Simulation summary

| compound | symmetry | system | observed | method | result |
|---|---|---|---|---|---|
| Sr3CaS4 | Pm-3m | - | - | GGA-PBEsol | mean electronic relative permittivity 4.957; mean linear thermal expansion coefficient at 300 K 13.91 10⁻⁶/K; mean Grüneisen parameter at 300 K 1.513; heat capacity at constant pressure at 300 K 191.76 J/(mol K); entropy at 298.15 K 262.64 J/(mol K); long-wavelength refractive index (mean over directions) 2.227 |
| GaYN2 | P-4m2 | - | - | GGA-PBEsol | lowest optical phonon at the zone centre (negative if imaginary) 161.3 cm⁻¹; mean electronic relative permittivity 7.190; mean linear thermal expansion coefficient at 300 K 4.049 10⁻⁶/K; mean Grüneisen parameter at 300 K 0.737; heat capacity at constant pressure at 300 K 78.80 J/(mol K); entropy at 298.15 K 84.12 J/(mol K) |
| Ba2PbZrO6 | P4/mbm | - | - | a learned potential, harmonic, on a structure that the potential relaxed and DFT didn't | ratio of the lowest phonon gap's upper edge to its lower (1 if there is no gap) by a learned potential 1.15; zero-point energy by a learned potential 51.2 meV per atom; vibrational entropy at 298 K by a learned potential 258 J/(mol K) |
| Gd2Th5O13 | P1 | - | - | r²SCAN, quasi-harmonic to first order, at constant pressure | heat capacity at constant pressure at 300 K by r2SCAN 420 J/(mol K) |
| NaInSe2 | R-3m | - | - | GGA-PBEsol | entropy at 298.15 K 159.20 J/(mol K) |
| ZnTe | F-43m | - | linear thermal expansion coefficient = 8.2 10⁻⁶/K (300 K), Grüneisen parameter = 0.07 (zincblende, low-temperature limit, from thermal expansion), heat capacity = 49.52 J/(mol K) (298.15 K, adiabatic calorimetry), standard entropy = 82.12 J/(mol K) (298 K, from fit to measured heat capacities, calorimetry) | GGA-PBEsol | mean linear thermal expansion coefficient at 300 K 7.841 10⁻⁶/K; mean Grüneisen parameter at 300 K 0.835; heat capacity at constant pressure at 300 K 48.36 J/(mol K); entropy at 298.15 K 81.96 J/(mol K) |
| LiGaH4 | I41/a | - | - | PBEsol, harmonic, at constant volume | harmonic heat capacity at 298 K by PBEsol 78.6 J/(mol K) |
| Mg10O10S | P2 | - | - | a learned potential, harmonic, at constant volume, on a structure that the potential relaxed and DFT didn't | harmonic heat capacity at 298 K by a learned potential 382 J/(mol K) |
| ThAu2Al2 | I4/mmm | element: Au | - | PBEsol, harmonic | ratio of the lowest phonon gap's upper edge to its lower (1 if there is no gap) by PBEsol 1.21; zero-point energy by PBEsol 29.6 meV per atom; vibrational entropy at 298 K by PBEsol 191.0 J/(mol K); mean frequency of Au's vibrations by PBEsol 93 cm⁻¹; mean force constant of Au by PBEsol 135 N/m; root-mean-square displacement of Au along one axis at 0 K by PBEsol 0.0341 Å |
| silver gallium telluride (AgGaTe2) | I-42d | element: Ag | standard entropy = 186.8 J/(mol K) (298 K, EMF) | a learned potential, harmonic, on a structure that the potential relaxed and DFT didn't | ratio of the lowest phonon gap's upper edge to its lower (1 if there is no gap) by a learned potential 1.31; zero-point energy by a learned potential 22.3 meV per atom; vibrational entropy at 298 K by a learned potential 175.6 J/(mol K); mean frequency of Ag's vibrations by a learned potential 84 cm⁻¹; root-mean-square displacement of Ag along one axis at 298 K by a learned potential 0.167 Å |
| KMgBS3 | P213 | - | - | r²SCAN, quasi-harmonic to first order, at constant pressure, with the electrons' part, if any | heat capacity at constant pressure at 300 K by r2SCAN 129.6 J/(mol K) |
| Li2AuN3 | R-3m | - | - | PET-MAD, harmonic (on a structure that the potential relaxed and DFT didn't) | ratio of the lowest phonon gap's upper edge to its lower (1 if there is no gap) by a learned potential 3.3; zero-point energy by a learned potential 74.6 meV per atom; vibrational entropy at 298 K by a learned potential 130.8 J/(mol K); harmonic heat capacity at 298 K by a learned potential 115.2 J/(mol K) |
| calcium fluoride (CaF2) | Fm-3m | at p = 8 GPa | CaF2 (Fm-3m) at ambient pressure: linear thermal expansion coefficient = 18.9 10⁻⁶/K (Kodak Irtran 3), Grüneisen parameter = 1.7 (derived from expansion, compressibility and heat capacity); CaF2 (fluorite, Fm-3m) at ambient pressure: heat capacity = 67.03 J/(mol K) (298 K), standard entropy = 68.87 J/(mol K) (298 K) | PET-OMAD-S (machine-learned potential) | lowest optical phonon at the zone centre (negative if imaginary) 303.9 cm⁻¹; mean linear thermal expansion coefficient at 300 K 11.58 10⁻⁶/K; mean Grüneisen parameter at 300 K 1.429; heat capacity at constant pressure at 300 K 64.38 J/(mol K); entropy at 298.15 K 61.17 J/(mol K) |
| MgGa2Br8 | C2/m | - | - | a learned potential, harmonic, on a structure that the potential relaxed and DFT didn't | ratio of the lowest phonon gap's upper edge to its lower (1 if there is no gap) by a learned potential 1.23; zero-point energy by a learned potential 25.0 meV per atom; vibrational entropy at 298 K by a learned potential 474 J/(mol K) |
| MgZn2Se2Te | P3m1 | - | - | PET-OMAD-S (machine-learned potential) | lowest optical phonon at the zone centre (negative if imaginary) 37.60 cm⁻¹; mean linear thermal expansion coefficient at 300 K 7.356 10⁻⁶/K; mean Grüneisen parameter at 300 K 0.733; heat capacity at constant pressure at 300 K 142.32 J/(mol K); entropy at 298.15 K 224.88 J/(mol K) |
| L10 PtZn | P4/mmm | element: Zn | - | PET-OMAD, harmonic (on a structure that the potential relaxed and DFT didn't) | ratio of the lowest phonon gap's upper edge to its lower (1 if there is no gap) by a learned potential 1; zero-point energy by a learned potential 25.4 meV per atom; vibrational entropy at 298 K by a learned potential 75.8 J/(mol K); harmonic heat capacity at 298 K by a learned potential 47.8 J/(mol K); mean frequency of Zn's vibrations by a learned potential 168 cm⁻¹; root-mean-square displacement of Zn along one axis at 298 K by a learned potential 0.079 Å |